Simulation summary

Compound & Symmetry & System & Method & Remark & Result & lab value \\
\hline
AcCeLi$_2$Te$_4$ & P2/m, no. 10 & - & r2SCAN+rVV10 & - & shortest Li–Te bond length 3.07 Å; shortest Ce–Te bond length 3.20 Å; shortest Ac–Te bond length 3.29 Å & - \\
CuIrZr & Cmcm, no. 63 & at 10 GPa & HSE06 & - & frequency of the lowest Γ-point optical mode (negative values denote imaginary frequencies) 91.83 cm-1 & - \\
SrF$_3$ & Cmcm, no. 63 & - & r²SCAN & - & elastic stiffness constant C$_{11}$ 113 GPa; elastic stiffness constant C$_{12}$ 81.4 GPa; elastic stiffness constant C$_{13}$ 23.9 GPa; elastic stiffness constant C$_{22}$ 106 GPa; elastic stiffness constant C$_{23}$ 42.4 GPa; elastic stiffness constant C$_{33}$ 87.8 GPa & - \\
Bi$_2$SrBaO$_6$ & P2$_1$, no. 4 & - & HSE06+SOC & - & intrinsic thermopower along the most conductive direction at 600 K -355 μV K⁻¹; intrinsic thermopower along the most conductive direction at 900 K -260 μV K⁻¹; zero-doping Seebeck coefficient at 600 K in the second most conductive principal direction -62 μV K⁻¹; zero-doping Seebeck coefficient at 900 K in the second most conductive principal direction -65 μV K⁻¹; thermopower S at 600 K (undoped, direction of third-highest electrical conductivity) -646 μV K⁻¹; thermopower S at 900 K (undoped, direction of third-highest electrical conductivity) -378 μV K⁻¹ & - \\
ZrGaCsBr$_6$ & P$\bar{3}$1c, no. 163 & - & r2SCAN+rVV10 & - & density-of-states mass of conduction electrons 20 m_0; electron effective density of states (Nc) at 300 K 2.2e+21 per cm³; energy separation to the next conduction band 0.00 eV; hole effective mass m$_h$* 14 m_0; density-of-states mass m$_d$* for holes 19 m_0; valence band effective density of states N$_v$ at 300 K 2.1e+21 per cm³ & - \\
Mn$_6$ScP$_4$ & P$\bar{6}$m2, no. 187 & - & r²SCAN & - & EFG V$_{zz}$ (Sc) -0.85 ×10²¹ V/m²; EFG asymmetry parameter η at the Sc site 0.94; Sc quadrupolar coupling constant C$_Q$ (absolute value) 4.55 MHz; highest-frequency Sc NQR line 0.881 MHz & - \\
AgCuCs$_3$I & Pmma, no. 51 & 2:2 superlattice & HSE06 & doubtful: the gap is so narrow that the bands may be crossed or inverted & computed VBM–CBM gap 0.1 eV & - \\
Y3Ga5O12 & Ia-3d & - & HSE06 & - & shear modulus of a randomly oriented polycrystal 90.8 GPa; polycrystalline Young's modulus E 232 GPa; ν (polycrystalline) 0.277; elastic stiffness constant C$_{11}$ 286 GPa; elastic stiffness constant C$_{12}$ 117 GPa; elastic stiffness constant C$_{13}$ 117 GPa & shear modulus = 92 GPa (garnet, single crystal, average from measured elastic constants, Brillouin scattering), Young's modulus = 235 GPa (garnet, single crystal, average from measured elastic constants, Brillouin scattering), Poisson's ratio = 0.28 (garnet, single crystal, average from measured elastic constants, Brillouin scattering), C11 = 287 GPa (single crystal), C12 = 117.3 GPa (ultrasonic velocities) \\
SnPt$_6$La$_2$ & C2/m, no. 12 & - & r²SCAN & - & Drude plasma frequency 3.11 eV; rms band velocity at the Fermi level 4.26 ×10⁵ m/s; bulk resistivity × electron mean free path 23.8 ×10⁻¹⁶ Ω m²; minimum unscreened plasma frequency 2.86 eV; maximum plasma frequency 3.43 eV; best-axis ρλ 19.1 ×10⁻¹⁶ Ω m² & - \\
β1-ZnPd & - & - & r²SCAN & - & EFG V$_{zz}$ (Zn) -1.87 ×10²¹ V/m²; EFG asymmetry parameter η at the Zn site 0.00; Zn quadrupolar coupling constant C$_Q$ (absolute value) 5.52 MHz; highest-frequency Zn NQR line 1.66 MHz & - \\
AgCo$_4$Nb & F$\bar{4}$3m, no. 216 & - & PBEsol & - & frequency of the lowest Γ-point optical mode (negative values denote imaginary frequencies) 135.4 cm-1 & - \\
SnBa$_2$Ge & Amm2, no. 38 & biaxially strained by +1.5% in the (001) plane & optB88-vdW & - & near-Fermi-level density of states (DOS, window half-width ≈ 0.2 eV) 0.394 states/eV per atom; average band velocity magnitude at E$_F$ 3.397 10⁵ m/s; ΔE vs. the undeformed cell 2.802 meV atom⁻¹; average in-plane normal stress (+ tensile, − compressive) 0.854 GPa & - \\
BaTaV2O8 & P1 & - & r2SCAN+U & - & energy above the hull (EAH) 70 meV atom⁻¹; D$_{calc}$ 4.65 g cm⁻³; ΔH$_f$ (incl. SOC) -2.849 eV/atom & - \\
Na3As-type Na$_3$P(10$\bar{1}$0) slab & - & terminated by half a layer of Na, with Na$_2$P beneath, from the bulk band edges & r²SCAN & - & conduction band minimum below the vacuum level 1.8 eV & - \\
Li$_3$CmAs$_2$ & P$\bar{3}$m1, no. 164 & - & r²SCAN & - & curium 6d projected DOS at the Fermi energy per eV per curium atom 0.037; curium 5f projected DOS at the Fermi energy per eV per curium atom 0.001; As-4s N(E$_F$) per eV per As atom 0.00; As-4p N(E$_F$) per eV per As atom 0.011 & - \\
C$_{10}$H$_{18}$Cl$_2$N$_2$O$_4$Zn & C2/c, no. 15 & - & r2SCAN+rVV10 & - & m*$_h$,b 1.2 m_0; m*$_h$,∥c 13 m_0 & - \\
Pt$_2$LuSi & Pnma, no. 62 & - & r²SCAN & - & D$_{calc}$ 14.63 g cm⁻³; energy relative to competing phases -13 meV atom⁻¹; cohesive energy E$_c$ 6.33 eV/atom; density of states at the Fermi level 0.34 per eV per atom & - \\
stannite ZnCu$_2$SiTe$_4$ & I$\bar{4}$2m, no. 121 & +3% [110] uniaxial strain & PET-MAD-S 1.6 (machine-learned potential) & - & ΔE vs. the undeformed cell 4.733 meV atom⁻¹; uniaxial stress (tension positive) 1.909 GPa & - \\
Ni$_4$CaSrF$_{12}$ & C2/m, no. 12 & - & PBEsol+DMFT & - & largest lasting magnetic moment of any d shell in the paramagnetic regime 1.934 μ_B; maximum instantaneous local moment of a d shell 1.950 μ_B & - \\
alpha-ZnCl$_2$ & - & - & HSE06 & - & computed minimum direct band gap 5.66 eV & - \\
3R-WS$_2$ & R3m, no. 160 & +4.5% shear, axes [11$\bar{2}$0] and [0001] & MACE-MPA-0+D3(BJ) (machine-learned potential) & - & frequency of the lowest Γ-point optical mode (negative values denote imaginary frequencies) 276.6 cm-1 & - \\
NdB$_4$ & P4/mbm, no. 127 & - & r²SCAN & - & vibrational Helmholtz free energy at 50 K 101 meV atom⁻¹; vibrational Helmholtz free energy at 100 K 100 meV atom⁻¹; vibrational Helmholtz free energy at 200 K 95 meV atom⁻¹; vibrational Helmholtz free energy at 298 K 85 meV atom⁻¹; vibrational Helmholtz free energy at 600 K 25 meV atom⁻¹; vibrational Helmholtz free energy at 1000 K -105 meV atom⁻¹ & - \\
Cr(BF4)2 & C2/c & - & r2SCAN+U and HSE06 & - & wavenumber ν̃ of the most intense IR line 871 cm-1; maximum IR mode intensity 1514 km/mol; total integrated IR intensity 4646 km/mol; highest polar LO phonon frequency 1286 cm-1 & - \\
Sb$_4$Se$_3$S$_3$ & P2$_1$/m, no. 11 & - & HSE06, with r2SCAN's spin-orbit correction & - & computed photodiode band gap 1.48 eV & - \\
CuBi$_3$O$_6$ & P2/m, no. 10 & - & r²SCAN & - & n(Bi 6s) per atom summed over filled states 1.8; mean energy of the filled bismuth 6s states measured from the valence band edge -8.42 eV; n(Bi 6p) per atom summed over filled states 1.3; mean energy of the filled bismuth 6p states measured from the valence band edge -3.81 eV; n(Cu 3d) per atom summed over filled states 9.0; mean energy of the filled copper 3d states measured from the valence band edge -3.37 eV & - \\
Cs$_2$PoBr$_6$ & Fm$\bar{3}$m, no. 225 & negative charge carriers (e⁻) & r2SCAN+SOC & - & thermoelectric power (TEP) at 900 K with doping of 1e+18 per cubic centimetre -714 μV K⁻¹; thermoelectric power (TEP) at 900 K with doping of 1e+19 per cubic centimetre -516 μV K⁻¹; thermoelectric power (TEP) at 900 K with doping of 1e+20 per cubic centimetre -318 μV K⁻¹; thermoelectric power (TEP) at 900 K with doping of 1e+21 per cubic centimetre -114 μV K⁻¹ & - \\
Bi (01$\bar{1}$2)/CdSiAs$_2$ (110) stack & - & - & r2SCAN+rVV10 & this method failed a lab check: work of separation & W$_{sep}$ 0.484 J/m^2 & - \\
C$_{26}$H$_{27}$NO$_4$ & P1, no. 1 & - & HSE06 & - & computed minimum direct band gap 4.46 eV; computed E$_g$^SOC 4.46 eV & - \\
NiGaSe2 & P-4m2 & at 6 GPa & PBEsol+DMFT & - & largest lasting magnetic moment of any d shell in the paramagnetic regime 0.631 μ_B; maximum instantaneous local moment of a d shell 1.025 μ_B; quasi-particle mass in units of the bare band mass 3.649 & - \\
KLiPa2S5 & I4/mcm & - & r²SCAN & - & Li quadrupolar coupling constant C$_Q$ (absolute value) 0.075 MHz; highest-frequency Li NQR line 0.037 MHz & - \\
Sn$_2$Fe$_3$Ni$_3$Li$_4$O$_{16}$ & Cm, no. 8 & - & r2SCAN+U & - & shortest Li–O bond length 1.78 Å; shortest Ni–O bond length 1.86 Å; shortest Fe–O bond length 1.87 Å; shortest Sn–O bond length 2.02 Å & - \\
Ga$_2$Ni$_4$Y$_2$Ca & C2/m, no. 12 & - & r²SCAN & - & n(Y 4d) per atom summed over filled states 2.1; centroid of the occupied Y 4d PDOS (E$_F$ = 0) -2.18 eV; n(Ni 3d) per atom summed over filled states 8.9; centroid of the occupied Ni 3d PDOS (E$_F$ = 0) -1.88 eV; n(Ga 4s) per atom summed over filled states 1.3; centroid of the occupied Ga 4s PDOS (E$_F$ = 0) -7.03 eV & - \\